The ionization energy is 4.07 eV for Fr and 5.28 eV for Ra.